| crystal | symmetry | system | functional | remark | result | observed |
|---|---|---|---|---|---|---|
| Zr4Te5S | No. 12 | - | GGA-PBEsol | - | volume 25 Å³ per atom | - |
| Ni9CeSi2 | No. 141 | - | r²SCAN | - | mean Bader basin volume (Ce) 17.9 Å³; mean Bader basin volume (Ni) 11.6 Å³; mean Bader basin volume (Si) 10.7 Å³ | - |
| Ge2Te2S | No. 36 | - | r²SCAN+rVV10 | has imaginary modes; without LO-TO splitting | highest zone-center phonon frequency 287 cm⁻¹ | - |
| CoPtRu2Si5 | P3m1 | - | HSEsol | - | density of states within about 0.2 eV of the Fermi level 0.251 states/eV per atom | - |
| La3Pd5Al6 | Pmmn | - | r²SCAN | - | electrons per atom (filled shells, La 5d) 2.2; band centre from the Fermi level (filled shells, La 5d) -2.56 eV; electrons per atom (filled shells, La 4f) 0.2; band centre from the Fermi level (filled shells, La 4f) -1.96 eV; electrons per atom (filled shells, Pd 4d) 9.3; band centre from the Fermi level (filled shells, Pd 4d) -3.59 eV | - |
| Ti4ZnN2S | No. 187 | - | HSE | - | calculated band gap 0.0 eV | - |
| NiCrBaAs2 | No. 119 | under biaxial strain of +1.2% in the (100) plane | GGA-PBEsol | - | lowest optical phonon at the zone centre (negative if imaginary) 84.83 cm⁻¹ | - |
| Bi3S3O2 | No. 139 | - | HSE06+D3(BJ) | - | volume 20 Å³ per atom | volume = 20.31 Å³/atom (diffraction) |
| Ni3Pt2 | No. 166 | - | GGA-PBEsol | - | lowest optical phonon at the zone centre (negative if imaginary) 54.60 cm⁻¹ | - |
| CsCl-type CoTi | - | under biaxial strain of +1% in the (110) plane | MEAM (force field) | - | volume 13 Å³ per atom | - |
| Y3Ir2In3 | P-62m | - | r²SCAN | - | volume 23 Å³ per atom | - |
| HgCd2ZnS4 | No. 111 | - | HSE | - | lowest optical phonon at the zone centre (negative if imaginary) 41.70 cm⁻¹ | - |
| Cd4SnSeTe4 | No. 160 | - | r²SCAN | without LO-TO splitting | highest zone-center phonon frequency 170 cm⁻¹ | - |
| TiLiCs2Cl6 | No. 71 | - | r²SCAN+U+rVV10 | - | mean Bader charge (Cs) 0.87 e; mean Bader charge (Li) 0.92 e; mean Bader charge (Ti) 1.94 e; mean Bader charge (Cl) -0.77 e | - |
| Ti2CaO4 | No. 63 | 300 K | r²SCAN+U | - | lattice thermal conductivity 12 W/(m K); isotopically pure lattice thermal conductivity 12 W/(m K); lattice thermal conductivity in 100 nm grains 8.3 W/(m K); lattice thermal diffusivity 4.2 mm²/s; isochoric heat capacity 2.91 MJ/(m³ K); heat capacity weighted anharmonic linewidth percent of frequency 1.3 | - |
| MgNiSc | No. 189 | - | PET-OMat-S (machine-learned potential) | - | lowest optical phonon at the zone centre (negative if imaginary) 108.7 cm⁻¹ | - |
| wurtzite GaN | No. 186 | Fe atom occupying a Ga lattice site (Fe_Ga), in the growth regime where the defect forms most readily | r²SCAN with HSE06 band edges | - | formation energy with Fermi level in mid gap 1.43 eV | - |
| AlCd2AgSe4 | No. 121 | - | r²SCAN+rVV10 | - | mean phonon frequency (Ag) 72 cm-1; mean phonon frequency (Cd) 99 cm-1; mean phonon frequency (Al) 312 cm-1; mean phonon frequency (Se) 151 cm-1 | - |
| Mn2MgTe3 | No. 139 | - | r²SCAN+rVV10 | - | largest atomic moment 4.06 μB; magnetisation 0.00 T; lead of parallel spins over the best other order -447 meV per magnetic atom | - |
| TiHfGe | No. 129 | neutral Ge on the Ti site (Ge_Ti), 24-site supercell | HSE | - | density of states within about 0.4 eV of the Fermi level 0.461 states/eV per atom | - |
| CaSr2SbN | No. 123 | (001) surface, outermost layer half a plane of Sr2N, subsurface CaSb, from the bulk band edges | HSE | - | surface electron affinity 1.3 eV | - |
| Y4AgSe2S | P2/m | - | r²SCAN | - | plasma frequency 3.10 eV; rms Fermi velocity 3.84 ×10⁵ m/s; resistivity times mean free path 21.4 ×10⁻¹⁶ Ω m²; lowest plasma frequency 2.76 eV; highest plasma frequency 3.52 eV; resistivity times mean free path along best axis 17.0 ×10⁻¹⁶ Ω m² | - |
| Y2C3N6 | No. 167 | Hf atom occupying an Y lattice site (Hf_Y) | r²SCAN with HSE06 band edges | - | transition level above valence band (+1/-1) 4.12 eV; transition level below conduction band (+1/-1) 1.10 eV; transition level above valence band (-1/-3) 5.06 eV | - |
| SnO(001) [P4/nmm]/ZnGeP2(100) [I-42d] interface | - | - | r²SCAN+rVV10 with HSE06 band edges | - | valence offset (film less substrate) 0.11 eV; conduction offset (film less substrate) -1.52 eV | - |